How well do first-principles methods describe C40 NbSi2?

Heat capacity at 300 K. Calculations give 66.27 J/(K mol NbSi2) with PET-OMAD-S (machine-learned potential) and 65.85 J/(K mol NbSi2) with DFT (PBEsol). In the lab it is 64.6 J/(mol K) (heat capacity, 298.15 K) and 15.443 cal/(mol K) (heat capacity, 298 K).

Shear modulus. Calculations give 122.8 GPa with PET-OMat-S (machine-learned potential), 152 GPa with r2SCAN meta-GGA, 141 GPa with DFT (PBE), 149.5 GPa with DFT (PBEsol) and 118.8 GPa with PET-OMAD-S (machine-learned potential). Measurements give 153.2 GPa (single crystal, resonant ultrasound spectroscopy).

Resistivity at 300 K. Calculations give 32.27 μΩ cm with DFT (PBEsol) and 31 μΩ cm with r2SCAN meta-GGA. In the lab it is 50 μΩ cm.

Young's modulus. Calculations give 286 GPa with PET-OMAD-S (machine-learned potential), 354.4 GPa with DFT (PBEsol), 333 GPa with DFT (PBE), 357.5 GPa with r2SCAN meta-GGA and 297.2 GPa with PET-OMat-S (machine-learned potential). In the lab it is 362 GPa.

Volume. Calculations give 14.38 Å³/atom with DFT (PBEsol), 14.65 Å³/atom with rSCAN, 14.14 Å³/atom with DFT-LDA, 14.81 Å³/atom with PET-OMat-S (machine-learned potential), 14.47 Å³/atom with WC, 14.4 Å³/atom with PET-OMAD-S (machine-learned potential), 14.49 Å³/atom with r²SCAN+rVV10, 14.72 Å³/atom with PBE+rVV10L, 14.43 Å³/atom with HSE06 hybrid DFT, 14.27 Å³/atom with HISS+SOC, 14.74 Å³/atom with DFT (PBE), 14.56 Å³/atom with r2SCAN meta-GGA, 14.47 Å³/atom with PET-MAD-S 1.6 (machine-learned potential) and 14.68 Å³/atom with MACE-MPA-0 (machine-learned potential). In the lab it is 14.60 Å³/atom (diffraction).

Entropy at 300 K. Calculations give 63.75 J/(K mol NbSi2) with DFT (PBEsol) and 66.99 J/(K mol NbSi2) with PET-OMAD-S (machine-learned potential). In the lab it is 69.9 J/(mol K) (standard entropy, hexagonal, 298 K).